Crystal; Space group; Case; Method; Average volume per atom [Å³ per atom]; measured
NiTcSi2; P4/nmm; -; r2SCAN meta-GGA; 12.0; -
CoW2; I4/mcm; -; HSE06 hybrid DFT; 13.8; -
Mg2Si5N8; Pmn21; -; r2SCAN meta-GGA; 10.4; -
SnC; P63mc; -0.8% [11-20] uniaxial strain; DFT-LDA; 15.8; -
Ag2Al2Se3S; C2; -; DFT-LDA; 22.4; -
ZnIr2CoSc4; R-3m; -; r2SCAN meta-GGA; 16.8; -
Nb2Zn2Te5; Cm; -; r2SCAN+rVV10; 26.9; -
Zn3Sb2P4; Pna21; -; r2SCAN+rVV10; 22.7; -
AgNa2As; Cmcm; -; r2SCAN meta-GGA; 22.7; AgNa2As (C2221): volume 22.60 Å³/atom (diffraction)
SnBeLi2Se4; I-4; -; MACE-MPA-0 (machine-learned potential); 23.5; -
Ir3Ge; I4/mcm; -; r2SCAN meta-GGA; 14.3; -
Ti3Sc4O12; P-1; -; r2SCAN meta-GGA; 10.7; -
BaPbHgCl6; P-31c; -; r2SCAN+rVV10; 31.9; -
OsBr2Cl8; C2/m; -; r2SCAN+rVV10; 27.6; -
Si2CO6; R-3; -; r2SCAN meta-GGA; 14.7; -
Cr5MgS8; F-43m; -; DFT-LDA; 17.3; -